DFT results

According to r²SCAN, Ca₅GeSi₂ (I4/mcm) has an EFG tensor eigenvalue V_zz for Ge of -1.45 ×10²¹ V/m², a Ge-site field-gradient asymmetry parameter of 0.00, a Ge quadrupolar coupling constant C_Q (absolute value) of 6.89 MHz, a highest pure quadrupole resonance frequency of germanium of 1.15 MHz, an EFG tensor eigenvalue V_zz for Si of 3.09 ×10²¹ V/m² and a Si-site field-gradient asymmetry parameter of 0.42. At the r²SCAN level, Mg8AgAu2 (Immm) shows a density of states at the Fermi energy of 0.32 per eV per atom. At the r²SCAN level, CuNb₃O₈ (P1̄) shows an atomic volume of 13.8 Å^3/atom. Experimentally, CuNb3O8 (P21/c) has a volume of 11.67 Å³/atom (diffraction). At the r2SCAN+U level, MnO₈S₂Sr (R3̄) (evaluated at temperature T = 300 K) shows a cutoff frequency for 50% of the phonon heat transport of 62 1/cm and a cutoff frequency for 90% of the phonon heat transport of 175 1/cm. According to r2SCAN+rVV10 with dielectric-dependent hybrid r2SCAN band edges, I-42d CuGaS2(101) on I-42d CuAlS2(101), fit 2 (remark: not checked against measurements) has a valence band step from CuAlS₂ to CuGaS₂ of 0.40 eV and a conduction band step from CuAlS₂ to CuGaS₂ of -0.75 eV. At the r2SCAN+U level, F₃KMn (I4/mcm) shows a basal-plane hole effective mass of 10 m_0 and a m_h* (∥ c) of 19 m_0. According to r²SCAN, Mg₂Pd₃Sb (P3̄m1) has a total DOS at the Fermi energy calculated with SOC of 0.34 per eV per atom. At the r2SCAN+rVV10 level, Cu(001) on Sr-terminated SrHfO₃(101) (remark: this method failed a lab check: a work of adhesion's change between two substrates) shows an interfacial work of separation of 1.02 J m-2, a work of adhesion (lesser of the work of separation and twice the metal surface energy) of 1.02 J m-2 and a contact angle of 120 deg. At the r2SCAN with HSE06's shift level, Si₄₅N₃₉C₁₆ glass (mass density 2.666 g cm⁻³) (remark: a learned potential made the glass; this method failed a lab check: refractive index) shows a refractive index at 633 nm of 2.294. At the r2SCAN + SOC level, Rb3LaAc2O6 (C2/m) shows an energy separation of the spin-split valence bands of 0.00 meV, a VB spin-splitting coefficient α of 0.00 eV Å, an energy separation of the spin-split conduction bands of 0.00 meV and a conduction band spin splitting parameter α_c of 0.00 eV Å. At the r²SCAN level, Al₄CN₂O (I4̄2m) shows a basal-plane hole effective mass of 1.5 m_0 and a m_h* (∥ c) of 0.67 m_0. According to r2SCAN+rVV10 shifted to the HSE06 gap, Np₂S₆Tl₃U (C2/m) has a static index of refraction (electronic only) of 3.13, a clamped-ion dielectric permittivity ε(∞) of 9.82, a refractive index at 589 nm of 2.71, a static electronic birefringence of 0.655, a birefringence Δn at 589 nm of 0.739 and a direct absorption edge (α = 1 μm⁻¹) of 1.14 eV. At the r2SCAN+rVV10 level, As₂SiSr (I4̄2d) shows an E above hull of 26 meV per atom, an atomisation energy per atom of 3.98 eV per atom and a calculated density of 4.40 g/cm3. According to r²SCAN, IrNi₂PtSc₂ (C2/c) (sheared by +3.38% between the [001] and [010] axes) has an average nearest-neighbor distance ⟨d_NN⟩ of 2.575 Å, a shortest Ni–neighbor distance in the first coordination shell of 2.353 Å and a longest center-to-vertex distance in the Ni coordination polyhedron of 3.063 Å. At the r²SCAN level, a (100) slab of ordered CdTe₀.₂S₀.₈ (I4̄m2) shows an E_surf of 0.39 J m-2. At the r2SCANh level, Ca2Nd2Cu3O8 (I4/mmm) (remark: 4f levels left out) shows a calculated smallest direct band-gap energy E_g,dir of 2.13 eV. According to r²SCAN, Sc2InAl2N5 (P-1) (on the lattice of Sc2InGa2N5) has a calculated band gap of 2.19 eV. According to r2SCAN+rVV10, K2Nd18Te21 (C2/m) has an atomic volume of 33.8 Å^3/atom. According to r2SCAN+rVV10, a statistically disordered mixed crystal of GeSe₀.₈₉₆S₀.₁₀₄ (Pnma) has a mixing enthalpy ΔH_mix of 1.7 meV per atom, a symmetric Margules parameter W of 0.036 eV per shared site, a calculated density of 5.20 g/cm3 and a V/V_Vegard − 1 of 0.3 %. At the r2SCAN and HSE06 level, Al₂NiS₄ (Imma) shows a clamped-ion dielectric permittivity ε(∞) of 6.54, an ε_ionic of 4.47, an optical index n of 2.56, a linear birefringence of 0.042, a reflectance R (hν < E_g) of 0.192 and an electronic polarizability α_e of 18.9 Å³ per formula unit. According to r²SCAN, Al₂Au₃Pd (C2/m) has an EFG tensor eigenvalue V_zz for Pd of -4.47 ×10²¹ V/m², a Pd-site field-gradient asymmetry parameter of 0.85, a Pd quadrupolar coupling constant C_Q (absolute value) of 71.3 MHz and a highest pure quadrupole resonance frequency of palladium of 19.3 MHz. At the r2SCAN shifted to the HSE06 gap level, O₈P₂PuRb₂ (P3̄) shows an ordinary refractive index at 589 nm of 1.64 and a real part of the refractive index for E ∥ c at 589 nm of 1.65. According to r²SCAN, Ga₂S₂Se (Cc) has a Fröhlich polaron constant α of conduction electrons of 0.742, a polaronic binding energy of a conduction electron of 23 meV, a conduction-band polaron mass of 0.29 m_0, a Fröhlich α (holes) of 1.78, a h⁺ polaron binding energy of 58 meV and an averaged LO-phonon energy E_LO of 31 meV. According to r2SCAN+rVV10, Ba2Rh3Sn (R-3m) has a formation energy of -0.44 eV per atom.